Computed values

ordered ZnTe$_{0.5}$S$_{0.5}$ in #115 was studied in PET-OMAD-S (machine-learned potential), where its average linear thermal expansion coefficient at room temperature equals 9.384 ppm/°C, its overall Grueneisen parameter (T = 300 K) equals 1.010, its C$_p$ at room temperature equals 47.22 J/(mol K) and its entropy S at T = 298.15 K equals 70.76 J/(mol K).

rock-salt PbSe in Fm-3m was studied in DFT (PBEsol), where its average linear thermal expansion coefficient at room temperature equals 19.60 ppm/°C, its C$_p$ at room temperature equals 51.06 J/(mol K) and its entropy S at T = 298.15 K equals 101.56 J/(mol K). When it is measured, the linear thermal expansion coefficient is 19.4 10⁻⁶/K (295 K), the heat capacity is 50.2 J/(mol K) and the standard entropy is 105 J/(mol K) (single crystal, 298.15 K, selected from third-law and electrochemical cell data).

Within DFT (PBEsol), C in Fd-3m is found to have an average linear thermal expansion coefficient at room temperature of 1.022 ppm/°C, an overall Grueneisen parameter (T = 300 K) of 0.744, a C$_p$ at room temperature of 6.304 J/(mol K) and an entropy S at T = 298.15 K of 2.401 J/(mol K). When it is measured, the linear thermal expansion coefficient is 1 10⁻⁶/K (diamond, 300 K, type IIa), the Grüneisen parameter is 1.1 (diamond, 298 K, from expansion), the heat capacity is 1.46 cal/(mol K) (diamond, 298.16 K) and the standard entropy is 2.38 J/(mol K) (diamond, 298.15 K).

rock-salt NaI was studied in PET-OMAD-S (machine-learned potential), where its average linear thermal expansion coefficient at room temperature equals 43.95 ppm/°C, its overall Grueneisen parameter (T = 300 K) equals 1.674, its C$_p$ at room temperature equals 52.24 J/(mol K) and its entropy S at T = 298.15 K equals 99.06 J/(mol K). Experimentally, it has a linear thermal expansion coefficient of 44.7 10⁻⁶/K (cubic, single crystal), a Grüneisen parameter of 1.59 (298.15 K, thermodynamic), a heat capacity of 54.4 J/(mol K) (1858 data) and a standard entropy of 98.53 J/(mol K) (298 K).

Within PET-OMAD-S (machine-learned potential), AlB2-type YB$_2$ in #191 is found to have an average linear thermal expansion coefficient at room temperature of 7.464 ppm/°C, an overall Grueneisen parameter (T = 300 K) of 1.361, a C$_p$ at room temperature of 54.60 J/(mol K) and an entropy S at T = 298.15 K of 45.87 J/(mol K). In the lab, it shows a linear thermal expansion coefficient of 9.4 10⁻⁶/K (AlB2 type, along a, 293 to 873 K).

Ba2Mg4Sb3As in Cm was studied in DFT (PBEsol), where its average linear thermal expansion coefficient at room temperature equals 13.12 ppm/°C, its overall Grueneisen parameter (T = 300 K) equals 1.249, its C$_p$ at room temperature equals 241.4 J/(mol K) and its entropy S at T = 298.15 K equals 381.4 J/(mol K).

Within DFT (PBE), ordered K$_{0.25}$Na$_{0.75}$Cl in #221 is found to have an average linear thermal expansion coefficient at room temperature of 48.10 ppm/°C, an overall Grueneisen parameter (T = 300 K) of 1.983, a C$_p$ at room temperature of 52.48 J/(mol K) and an entropy S at T = 298.15 K of 81.64 J/(mol K).

fcc Cu was studied in DFT (PBEsol), where its average linear thermal expansion coefficient at room temperature equals 14.19 ppm/°C, its overall Grueneisen parameter (T = 300 K) equals 2.037, its C$_p$ at room temperature equals 24.24 J/(mol K) and its entropy S at T = 298.15 K equals 31.24 J/(mol K). Measurements on it find a linear thermal expansion coefficient of 16.71 10⁻⁶/K (polycrystal, 323.15 K, micrometer-microscope comparator dilatometry), a Grüneisen parameter of 1.9 (298 K, thermal expansion), a heat capacity of 24.5 J/(mol K) (solid) and a standard entropy of 33.1 J/(mol K) (fcc, 298 K).

Within PET-OMAD-S (machine-learned potential), B1 SrO (at 9 gigapascals) is found to have an average linear thermal expansion coefficient at room temperature of 5.632 ppm/°C, an overall Grueneisen parameter (T = 300 K) of 0.921, a C$_p$ at room temperature of 44.30 J/(mol K) and an entropy S at T = 298.15 K of 51.46 J/(mol K). As measured, SrO (Fm-3m) at ambient pressure has a linear thermal expansion coefficient of 13.7 10⁻⁶/K, a Grüneisen parameter of 1.74, a heat capacity of 45.4 J/(mol K) (300 K) and a standard entropy of 54.4 J/(mol K) (298 K).

Within PET-OMAD-S (machine-learned potential), griceite (LiF) is found to have an average linear thermal expansion coefficient at room temperature of 32.94 ppm/°C, an overall Grueneisen parameter (T = 300 K) of 1.857, a C$_p$ at room temperature of 42.96 J/(mol K) and an entropy S at T = 298.15 K of 36.16 J/(mol K). Experiment gives it a linear thermal expansion coefficient of 32.9 10⁻⁶/K (283 K), a Grüneisen parameter of 1.58 (283 K), a heat capacity of 9.67 cal/(mol K) (273 to 293 K, mean over range) and a standard entropy of 35.9 J/(mol K) (cubic, 298 K).

Within DFT (PBEsol), ordered Al$_{0.75}$Ga$_{0.25}$As in #215 is found to have an average linear thermal expansion coefficient at room temperature of 4.405 ppm/°C, an overall Grueneisen parameter (T = 300 K) of 0.583, a C$_p$ at room temperature of 44.84 J/(mol K) and an entropy S at T = 298.15 K of 58.08 J/(mol K).

B1 ScN was studied in PET-OMAD-S (machine-learned potential), where its average linear thermal expansion coefficient at room temperature equals 7.877 ppm/°C, its overall Grueneisen parameter (T = 300 K) equals 1.643, its C$_p$ at room temperature equals 37.84 J/(mol K) and its entropy S at T = 298.15 K equals 29.70 J/(mol K). Experiment gives it a linear thermal expansion coefficient of 8.4 10⁻⁶/K (face-centred cubic, 293 to 1343 K), a heat capacity of 37.1 J/(mol K) (298.15 K) and a standard entropy of 30 J/(mol K).

SrAl$_4$ in #69 was studied in DFT (PBEsol), where its average linear thermal expansion coefficient at room temperature equals 15.00 ppm/°C, its overall Grueneisen parameter (T = 300 K) equals 1.451, its C$_p$ at room temperature equals 117.00 J/(mol K) and its entropy S at T = 298.15 K equals 148.10 J/(mol K).

Within DFT (PBEsol), fcc Li is found to have an average linear thermal expansion coefficient at room temperature of 36.80 ppm/°C, an overall Grueneisen parameter (T = 300 K) of 0.806, a C$_p$ at room temperature of 23.47 J/(mol K) and an entropy S at T = 298.15 K of 26.33 J/(mol K). Experiment gives Li (Im-3m) a Grüneisen parameter of 0.81 and a standard entropy of 29.12 J/(mol K) (298.15 K). Experiment gives Li (bcc, Im-3m) a linear thermal expansion coefficient of 45 10⁻⁶/K (295 K) and a heat capacity of 24.86 J/(mol K) (293 K).

Within DFT (PBEsol), LaY$_3$S$_4$ in #221 is found to have an average linear thermal expansion coefficient at room temperature of 11.10 ppm/°C, an overall Grueneisen parameter (T = 300 K) of 1.839, a C$_p$ at room temperature of 189.60 J/(mol K) and an entropy S at T = 298.15 K of 247.36 J/(mol K).

GaB3P4 in P-43m was studied in PET-OMAD-S (machine-learned potential), where its average linear thermal expansion coefficient at room temperature equals 3.809 ppm/°C, its overall Grueneisen parameter (T = 300 K) equals 0.726, its C$_p$ at room temperature equals 139.44 J/(mol K) and its entropy S at T = 298.15 K equals 117.12 J/(mol K).